Calculated properties

| Formula | Space group | System | Method | Remark | Result | experiment |
|---|---|---|---|---|---|---|
| Rb4ZnH6 | Cm | - | r2SCAN | - | density-of-states mass of conduction electrons 3.7 m_e; CB effective density of states at 300 K 1.8e+20 cm^-3; energy separation between the two lowest conduction bands 0.40 eV; mh 4.2 m_e; hole density-of-states effective mass 5.9 m_e; effective DOS Nv (T = 300 K) 3.6e+20 cm^-3 | - |
| scandium silicide ScSi2 | C2/m, monoclinic | - | r2SCAN | - | E_form -0.5 eV per atom | - |
| SrCaSn2Te4 | P2/m | Ge substituting for Sn (site 1 of 2), 1 in 8 | HSE06 | - | theoretical largest gap near EF 1.589 eV; theoretical E_LUMO − E_HOMO 1.589 eV | - |
| NiSbF | Pmmn, orthorhombic | - | r2SCAN | - | density of electronic states at εF 0.39 per eV per atom | - |
| interface between Al3Mg and a-HfO2 | - | - | r2SCAN | a learned potential made the glass | vacuum WF of the gate electrode with the dielectric removed 3.795 eV; rigid work of separation 1.942 J m-2 | - |
| Ag2MgGeS4 | I-4 | Li on Mg's site | r²SCAN with HSE06 band edges | further charges may be stable | no. of unpaired electrons for defect charge 0 1; no. of unpaired electrons for defect charge -1 0.00 | - |
| rutile SnO2 | - | Sn vacancy | r2SCAN | v_Sn(-4) may not be converged; v_Sn can rearrange into a lower defect | (-3/-4) transition level above the valence band 1.67 eV | - |
| LuSi–SiGe(110) interface | - | - | r2SCAN | - | interfacial energy per unit area (γ_int) 0.882 J m-2 | - |
| iron copper germanide Fe2CuGe2 | Pmma, orthorhombic | (010)-oriented surface, top layer Fe2Ge, then CuGe | r2SCAN | - | E_vac − EF 4.5 eV | - |
| Hf3Ti2NbN6 | C2/m | - | r2SCAN | - | V/N 11 Å^3/atom | - |
| ordered AlP0.125As0.625Sb0.25 | R3m, rhombohedral | +0.5% biaxial strain parallel to (11-20) | PBEsol | - | harmonic average of the effective mass of holes over crystal directions 0.270 m_e; E(ε) − E(0) 0.491 meV per atom; mean biaxial stress (tension positive) 0.690 GPa | - |
| CsCl-type TaRu(100) | - | top layer Ru, then Ta and, on the other side, top layer Ta, then Ru | r2SCAN | - | average surface formation energy 2.79 J m-2; directionally averaged mean tensile surface stress f 2.9 N/m | - |
| intermetallic Zr5ZnBi3 | P6_3/mcm, hexagonal | - | r2SCAN | - | unscreened Drude plasma energy 2.48 eV; smallest eigenvalue of the unscreened plasma frequency tensor 2.32 eV; position of the lowest plasmon resonance 16.79 eV; total solar absorptance of an opaque surface 46 %; visible transmittance T_vis at a film thickness of 10 nm 27 %; spectral width of the indefinite-permittivity range 0.00 eV | - |
| C12H11CdCl2N5O3 | P-1, triclinic | - | r²SCAN+rVV10 | - | EFG tensor eigenvalue Vzz for Cd 7.60 ×10²¹ V/m²; electric field gradient asymmetry η at the cadmium nucleus 0.30 | - |
| intermetallic Ca7Au3 | Pbca, orthorhombic | - | r2SCAN | - | average Ca Bader charge 1.17 e; average Au Bader charge -2.72 e | - |
| Ta3Nb4Zn | P4/mmm | - | r2SCAN | - | Ta-5d N(EF) per eV per Ta atom 1.01; Nb-4d N(EF) per eV per Nb atom 1.12; Zn-3d N(EF) per eV per Zn atom 0.027 | - |
| ordered Sn0.25Si0.75 | Cmcm, orthorhombic | -2% biaxial strain parallel to (001) | PBEsol | - | V/N 23 Å^3/atom | - |
| manganese gold oxide MnAuO3 | P2_1/m, monoclinic | T/K = 300 | r²SCAN+U | - | median group speed of heat-carrying modes in the direction of best heat conduction 2.3 km/s; median relaxation time of heat-carrying phonons along the highest-κ direction 23 ps | - |
| D019 Ni3Sn | - | +1.6% (10-10) biaxial strain, out-of-plane dimension fixed | SevenNet-l3i5 (machine-learned potential) | without LO-TO splitting | highest-frequency Γ mode without LO–TO splitting 235 cm^-1 | - |
| magnesium osmium oxide MgOs2O6 | R3, rhombohedral | (2-1-13)-oriented surface | r2SCAN | may be polar | γ_surf 1.4 J m-2 | - |
| palladium titanium sulfide PdTi3S6 | R-3, rhombohedral | - | r2SCAN | - | elastic stiffness constant C11 157 GPa; elastic stiffness constant C12 39.9 GPa; elastic stiffness constant C13 36.1 GPa; elastic stiffness constant C33 104 GPa; elastic stiffness constant C44 21.8 GPa; elastic stiffness constant C14 -0.2 GPa | - |
| LiNbO2(0001)/KAlF4(102) | - | - | r²SCAN+rVV10 with HSE06 band edges | - | valence band discontinuity ΔEv (positive if higher in the film) 8.06 eV; conduction band discontinuity ΔEc (positive if higher in the film) 0.719 eV | - |
| potassium niobium bromide KNbBr6 | F-43m, cubic | - | r²SCAN+rVV10 | - | density-of-states mass of conduction electrons 6.1 m_e; CB effective density of states at 300 K 3.8e+20 cm^-3; energy separation between the two lowest conduction bands 0.00 eV; mh 1.5 m_e; hole density-of-states effective mass 6.5 m_e; effective DOS Nv (T = 300 K) 4.2e+20 cm^-3 | - |
| Tb(SeO3)I | Pnma | - | r²SCAN+rVV10 | - | V/N 20 Å^3/atom | - |
| bismuth tungsten oxide Bi2WO6 | Pca2_1, orthorhombic | with r2SCAN cell and atomic positions | evGW0 | - | theoretical bandgap 3.9 eV | - |
| C6H4N4S | Pbcn, orthorhombic | - | r²SCAN+rVV10 | - | E_form 0.1 eV per atom | - |
| terbium holmium chloride TbHoCl3 | C2/m, monoclinic | - | r²SCAN+rVV10 shifted to the HSE06 gap | 4f levels left out | theoretical absorption onset relative to the band gap 0.16 eV; lowest photon energy with direct absorption coefficient α_dir ≥ 10 μm⁻¹ 1.55 eV; direct-transition absorption coefficient α(589 nm) 26 per μm; ideal solar cell efficiency for a 0.5 μm thick absorber with direct absorption only 28.7 % | - |
| cesium lanthanum promethium telluride Cs3LaPm2Te6 | C2/m, monoclinic | - | r²SCAN+rVV10 shifted to the HSE06 gap | 4f levels left out | theoretical absorption onset relative to the band gap 0.65 eV; lowest photon energy with direct absorption coefficient α_dir ≥ 10 μm⁻¹ 2.75 eV; direct-transition absorption coefficient α(589 nm) 0.00 per μm; ideal solar cell efficiency for a 0.5 μm thick absorber with direct absorption only 7.2 % | - |
| cesium rhenium chloride Cs2ReCl6 | Fm-3m, cubic | - | HSE06 | - | V/N 32 Å^3/atom | volume 29.96 Å³/atom (diffraction) |
| HfGaSe | P4/nmm | - | optB86b-vdW | - | V/N 19 Å^3/atom | - |
| intermetallic Nd2MgCu2 | P4/mbm, tetragonal | - | r2SCAN | - | one-dimensional r.m.s. amplitude of vibration of neodymium atoms at 298 K 0.113 Å; one-dimensional r.m.s. amplitude of vibration of magnesium atoms at 298 K 0.128 Å; one-dimensional r.m.s. amplitude of vibration of copper atoms at 298 K 0.121 Å | - |
| MgGe(BO3)2 | R-3, rhombohedral | T/K = 600 | r2SCAN | - | κL ∥ a (within one 100 nm grain) 8.5 W m⁻¹ K⁻¹; κL along b in a single 100 nm grain 8.5 W m⁻¹ K⁻¹; lattice thermal conductivity κL of an individual 100 nm crystallite along the c axis 4.5 W m⁻¹ K⁻¹ | - |